r²SCAN predicts that CaNi4C in P6/mmm has a log moment slope with log volume of 8.69 and a hydrostatic bulk modulus of 147 GPa. r²SCAN gives the Y-In compound YIn in Cmcm, No. 63 a log moment slope with log volume of -0.47 and a hydrostatic bulk modulus of 61.0 GPa. r²SCAN gives Sr2RuCu3Ge4 (strontium ruthenium copper germanide) in P-4m2, No. 115 a log moment slope with log volume of 4.27 and a hydrostatic bulk modulus of 84.2 GPa. r²SCAN predicts that VMnNi6 in P4/mmm has a log moment slope with log volume of 1.33 and a hydrostatic bulk modulus of 207 GPa. r²SCAN predicts that Sc2FeRu5B2 (scandium iron ruthenium boride) in P4/mbm, No. 127 has a log moment slope with log volume of 1.06 and a hydrostatic bulk modulus of 225 GPa. r²SCAN predicts that TaNi2Pt8 in C2/m has a log moment slope with log volume of 2.02 and a hydrostatic bulk modulus of 240 GPa. r²SCAN predicts that CrFeRh6 in P4/mmm has a log moment slope with log volume of 1.36 and a hydrostatic bulk modulus of 238 GPa. r²SCAN+U gives La2Ti3VO10 (lanthanum titanium vanadium oxide) in C222, No. 21 a log moment slope with log volume of 0.31 and a hydrostatic bulk modulus of 151 GPa. r²SCAN gives the Lu-Co-Sn compound LuCoSn in Pnma, No. 62 a log moment slope with log volume of 1.63 and a hydrostatic bulk modulus of 79.7 GPa. r²SCAN gives the Ta-Ni-Rh-Ir compound TaNiRhIr in Pmmm, No. 47 a log moment slope with log volume of 2.06 and a hydrostatic bulk modulus of 283 GPa. r²SCAN+U gives Fe3Sb(PO4)6 in R3, No. 146 a log moment slope with log volume of 0.44 and a hydrostatic bulk modulus of 41.4 GPa. r²SCAN+rVV10 gives Y6GaAs2 (yttrium gallium arsenide) in P-62m, No. 189 a log moment slope with log volume of 0.39 and a hydrostatic bulk modulus of 68.3 GPa. r²SCAN predicts that the Zr-Ti-Al compound Zr5TiAl3 in P6_3/mcm, No. 193 has a log moment slope with log volume of 1.34 and a hydrostatic bulk modulus of 106 GPa. r²SCAN predicts that the Dy-Mn compound DyMn2 in Fd-3m, No. 227 (remark: 4f moments left out) has a log moment slope with log volume of 0.68 and a hydrostatic bulk modulus of 56.1 GPa. Measurements on it find a bulk modulus of 63 GPa (powder, energy-dispersive XRD in diamond anvil cell). r²SCAN predicts that AlRu2O6 (aluminum ruthenium oxide) in P321, No. 150 has a log moment slope with log volume of 0.77 and a hydrostatic bulk modulus of 244 GPa. r²SCAN gives TiTaZn4 in F-43m a log moment slope with log volume of 1.61 and a hydrostatic bulk modulus of 141 GPa. r²SCAN predicts that Y2CrPt4Ge3 (yttrium chromium platinum germanide) in P-4m2, No. 115 has a log moment slope with log volume of 0.81 and a hydrostatic bulk modulus of 138 GPa. r²SCAN gives the Ti-Bi compound Ti7Bi in I4/mmm, No. 139 a log moment slope with log volume of 3.70 and a hydrostatic bulk modulus of 107 GPa. r²SCAN predicts that the Zr-Co-Al compound ZrCo4Al in F-43m, No. 216 has a log moment slope with log volume of 1.84 and a hydrostatic bulk modulus of 160 GPa. r²SCAN+rVV10 predicts that TaMo2Se4S2 in R3m, No. 160 has a log moment slope with log volume of 1.25 and a hydrostatic bulk modulus of 39.9 GPa. r²SCAN+U predicts that Ni3Mn(PO4)4 in Pm, No. 6 has a log moment slope with log volume of 0.81 and a hydrostatic bulk modulus of 74.0 GPa. r²SCAN gives CaTiRuO6 (calcium titanium ruthenium oxide) in P-3, No. 147 a log moment slope with log volume of 0.06 and a hydrostatic bulk modulus of 97.9 GPa. r²SCAN gives the Sc-Mg-Ti compound ScMgTi in P4/nmm, No. 129 a log moment slope with log volume of 1.97 and a hydrostatic bulk modulus of 56.5 GPa.